Simulation summary

r²SCAN gives WHfBaN4 (P2_1/m, No. 11) an average partial charge on barium by Bader partitioning of 1.52 e, an average partial charge on hafnium by Bader partitioning of 2.43 e, an average partial charge on tungsten by Bader partitioning of 2.33 e and an average partial charge on nitrogen by Bader partitioning of -1.57 e.

r²SCAN gives the 119Sn Mössbauer spectrum of SnMoF6 (C2/m) a Sn isomer shift relative to CaSnO3 or SnO2 of 4.63 mm/s, a tin quadrupole splitting Δ of 0.49 mm/s, a principal component of the electric field gradient at the tin site of -5.90 ×10²¹ V/m² and a quadrupole asymmetry parameter for tin of 0.16.

r²SCAN predicts that Ti4VRu3 (Pmmm) has a g(EF) of 0.46 per eV per atom.

HSE predicts that SnTl2GeTe4 (I-42m, No. 121) has a calculated energy gap of 0.00 eV.

r²SCAN predicts that Ni3MgP2 (C2/m, No. 12) has a bandwidth of hyperbolic dispersion of 0.00 eV and an avg. Im ε_inter for λ from 800 to 2500 nm of 32.

GGA-PBEsol predicts that Lu2S (P4/nmm, No. 129) has a frequency of the lowest Γ-point optical mode (negative values denote imaginary frequencies) of 62.09 cm⁻¹, a basal-plane ρe-ph at room temperature of 50.94 μΩ-cm, a phonon-limited resistivity along the c axis at room temperature of 60.06 μΩ-cm, a total EPC strength λ of 0.350 and an electronic mean free path at room temperature of 4.808 nm.

HSE gives the (010) surface plane of Al2Si2O9H4 (Cc, No. 9) (terminated by SiO (out of AlSiO2H), with O, O, H, AlOH (out of AlSiO2H) and SiO2 beneath, from the bulk band edges) a surface IP of 9.13 eV.

rMS-RPBEl gives Ni2YP2 (P4/nmm, No. 129) a density of electronic states g(E) within roughly 0.2 eV on either side of the Fermi level of 0.328 states/eV per atom.

HSE gives AgCo(SO4)2 (P-1) a maximum magnitude of the atomic-sphere moment μ(Co) of 3.16 μ_B.

r2SCAN+rVV10 gives C4H4BrCuO4PS (P2_1/c, No. 14) a principal component of the electric field gradient at the sulfur site of 15.6 ×10²¹ V/m², a quadrupole asymmetry parameter for sulfur of 0.48, a magnitude of CQ(S) of 26.2 MHz, a position of the highest-frequency peak in the sulfur NQR spectrum of 13.6 MHz, a principal component of the electric field gradient at the bromine site of 74.8 ×10²¹ V/m² and a quadrupole asymmetry parameter for bromine of 0.09.

AM05 predicts that pyrite-type PdSe2 (under an applied pressure of 4 GPa) has a mean atomic volume of 18.7 Å3/atom. In the lab, PdSe2 (Pbca) at ambient pressure shows a volume of 21.20 Å³/atom (diffraction).

r²SCAN gives the (100) surface plane of CrV8 (I4/mmm, No. 139) (8.8-Å-thick slab) a surface energy γ of 2.63 J m-2.